DFT results

[r2SCAN] PbGeO3 (R-3): B_0 = 41 GPa [measured: PbGeO3 (Pm-3m): bulk modulus = 196 GPa (powder, Birch-Murnaghan fit to diamond-anvil-cell P-V data)]
[r2SCAN+rVV10] lutetium tritelluride (P2₁/c): B_0 = 28 GPa